Calculated properties

Within HSE06 hybrid DFT, an iron-on-silicon substitution in O-Na-Si glass (22.2 at.% Na and 22.2 at.% Si, balance O) (⟨…⟩ over sites) (remark: this method missed its lab check; a learned potential made the glass; HSE06 spreads holes too much in silica; only 3 of 6 sites gave a value; often inside a band) is found to have an ε_vert(0→+1) − E_VBM of -0.68 eV and a vertical defect level below Ec, charge state 0 to +1 of 5.82 eV.
The (112̄0) face of CdIn₂Ga₂P₄Se [No. 160] was studied in r²SCAN+rVV10, where its E_surf equals 0.73 J/m2.
aluminum arsenide (110) (F4̄3m)/RbHoSe₂(101̄1) (R3̄m) was studied in r²SCAN+rVV10 with HSE06 band edges (remark: 4f levels left out), where its valence band offset (film relative to the substrate) equals 0.671 eV and its conduction band offset (film relative to the substrate) equals 0.0865 eV.
Within r2SCAN meta-GGA, Pd7Au [Fm-3m] is found to have an average partial charge on palladium by Bader partitioning of 0.02 e and an average partial charge on gold by Bader partitioning of -0.15 e.
D022 VPt₃ (+1.5% uniaxial deformation along [110], cell otherwise fixed) was studied in WC, where its total magnetic moment per atom equals 0.14 μB per atom. In experiments on unstrained VPt3 (I4/mmm), the saturation moment per atom is 0.025 μB (4.2 K, high-field magnetization to 150 kOe).
CsBr (cesium bromide) [No. 194] was studied in DFT (PBEsol), where its highest Gamma-point phonon wavenumber of the calculated cell equals 86.49 cm-1.
Within r2SCAN meta-GGA, CoNi2Ga2Ge [Cmmm] is found to have a compression modulus of 156 GPa.
Y₃Cd₂Al₇ [No. 166] was studied in vdW-DF2, where its E_f equals -0.33 eV per atom.
Within SevenNet-l3i5 (machine-learned potential), Nb₅MoCo₄ [No. 123] is found to have a compression modulus of 196 GPa.
Se₀.₇₄Ge₀.₁₁Te₀.₀₉As₀.₀₆ glass was studied in r2SCAN meta-GGA (remark: a learned potential made the glass), where its dielectric constant κ (static) equals 10.482.
A boron-on-oxygen substitution in cubic scandia was studied in DD-RSH-CAM, where its ZPL for capture of a valence-band hole (initial charge state +2) equals 4.75 eV, its structural relaxation energy after a defect of charge +2 captures a hole equals 0.99 eV, its avg. phonon energy (h⁺ capture at q = +2) equals 66 meV, its lower limit of the Huang-Rhys parameter for hole capture at q = +2 equals 15.1, its classical hole capture barrier from the configuration coordinate diagram (initial charge +2) equals 3.54 eV and its peak photon energy emitted if hole capture by the +2 charge state is radiative equals 3.75 eV.
Within r2SCAN meta-GGA, BaAg₂PdF₆ [No. 12] is found to have a dNN(Pd–F) of 1.98 angstrom, a dNN(Ag–F) of 2.38 angstrom and a dNN(Ba–F) of 2.69 angstrom.
Rb₆Cl₅F [No. 12] was studied in r²SCAN+rVV10, where its effective mass of holes in the [101̄] direction equals 4.5 mₑ, its hole effective mass along b equals 5.8 mₑ and its effective mass of holes in the [101] direction equals 6.6 mₑ.
A neutral oxygen vacancy defect in Li₂TiTeO₆ [No. 34] (O-rich) was studied in r2SCAN meta-GGA, where its E_form equals 2.49 eV.
Within r²SCAN+rVV10, Al₀.₇₃Si₀.₂₇O₁.₆₄ glass (remark: a learned potential made the glass) is found to have a density of 2.92 g cm⁻³.
Within r2SCAN meta-GGA, Sc2Mg3AgAu2 [P-4m2] (remark: metallic, and in good metals electrons carry most of the heat) is found to have a B/G of 2.21, a longitudinal acoustic velocity of 4.25 km s⁻¹, a shear wave velocity of 2.26 km s⁻¹, a Debye velocity of 2.52 km s⁻¹, a Debye temperature of 282 K and a minimum phonon thermal conductivity of 0.69 W/mK.
BiOF (bismuth oxyfluoride) [No. 166] (lattice fixed to that of HoOF) was studied in HSE06 hybrid DFT, where its calculated direct band gap equals 4.458 eV, its isotropic shear modulus μ (Hill approximation) equals 44.08 GPa, its Young's modulus (Voigt–Reuss–Hill average) equals 124.0 GPa, its elastic tensor component C11 equals 282.5 GPa, its elastic tensor component C12 equals 188.9 GPa and its elastic tensor component C13 equals 186.8 GPa. As measured, unstrained BiOF (P4/nmm) has a band gap of 3.4 eV.
Within r2SCAN meta-GGA, Mn2NiZn [P4mm] is found to have a (ρλ)_max (worst transport axis) of 189 ×10⁻¹⁶ Ω m².
Within WC, ordered NaSi₀.₇₅Ge₀.₂₅ [No. 25] (biaxial ε∥ = -0.5%, (010) plane) is found to have a calculated E_gap of 0.00 eV.
EuScIn₆ [No. 123] was studied in r2SCAN meta-GGA, where its total magnetic moment per atom equals 0.00 μB per atom.
Zn₃BeTe₄ [No. 215] was studied in r²SCAN and r²SCAN+rVV10, where its ε_inf equals 7.58, its lattice contribution to the permittivity ε_latt equals 2.26, its RI equals 2.75, its double refraction equals 0.000, its normal-incidence reflectance below the band gap equals 0.218 and its electronic contribution to the polarizability equals 34.9 Å³ per formula unit.
B2 AuCd was studied in r2SCAN meta-GGA, where its compression modulus equals 107 GPa.
lithium telluride (111) (Fm3̄m) grown on molybdenum diselenide (0001) (P6₃/mmc) was studied in r²SCAN+rVV10, where its ideal work of separation (W_sep) equals 0.312 J/m2, its minimum interfacial distance equals 2.80 angstrom and its interface dipole barrier equals -0.331 eV.
Within r2SCAN meta-GGA, Na₃Au₂Sn₄ [No. 12] is found to have an electronic DOS at the Fermi energy of 0.20 per eV per atom.
The (10-10) surface of ZrRh3Ge2 [P63/mmc] (3.7 Å film) was studied in DFT (PBEsol), where its density of states N(E) averaged over approximately EF ± 0.2 eV equals 0.714 states/eV per atom.
Within HSE06 with spin–orbit coupling, holes in Na3SbO4 [P2/c] (remark: The holes are so heavy that they may hop rather than move in bands, which the calculation assumes) is found to have a Seebeck coefficient (1e+18 cm⁻³ doping, 900 K) of 874 μV K⁻¹, a Seebeck coefficient (1e+19 cm⁻³ doping, 900 K) of 676 μV K⁻¹, a Seebeck coefficient (1e+20 cm⁻³ doping, 900 K) of 477 μV K⁻¹ and a Seebeck coefficient (1e+21 cm⁻³ doping, 900 K) of 278 μV K⁻¹.
Cu₃AlS₄ [No. 121] (+1.5% strain applied along the [001] axis) was studied in r2SCAN meta-GGA, where its density of states N(E) averaged over approximately EF ± 0.2 eV equals 0.690 states/eV per atom, its E_strained − E_unstrained equals 0.598 meV per atom and its applied uniaxial stress (σ > 0 for tension) equals 0.807 GPa.
Within HLE17, CaSn₂Te₃ [No. 71] (remark: doubtful) is found to have an average electron effective mass of 0.16 mₑ.
Cs₂TaCl₄I₂ [No. 139] was studied in r2SCAN meta-GGA, where its lattice parameter along the a axis equals 7.858 angstrom, its c equals 10.45 angstrom, its density equals 4.334 g cm⁻³, its average nearest-neighbor distance ⟨dNN⟩ equals 2.812 angstrom and its average Cl nearest-neighbor distance equals 2.406 angstrom.
Within r2SCAN meta-GGA, NbRuSn [No. 189] is found to have an average Bader volume per Nb atom of 14.8 Å3, an average Bader volume per Ru atom of 18.7 Å3 and an average Bader volume per Sn atom of 18.2 Å3.
Within DFT-LDA, the (11-20) surface of Co4ZnGa3 [R-3m] (10.0 Å film) is found to have an E_vac − EF of 5.08 eV.
CrSO₄·3H₂O [No. 9] was studied in r²SCAN+U, where its Vzz(Cr) equals -4.23 ×10²¹ V/m², its chromium electric field gradient (EFG) asymmetry parameter equals 0.18, its modulus of the chromium nuclear quadrupole coupling e²Qq/h equals 15.3 MHz, its highest ν_NQR(Cr) equals 7.71 MHz, its Vzz(S) equals 1.60 ×10²¹ V/m² and its sulfur electric field gradient (EFG) asymmetry parameter equals 0.09.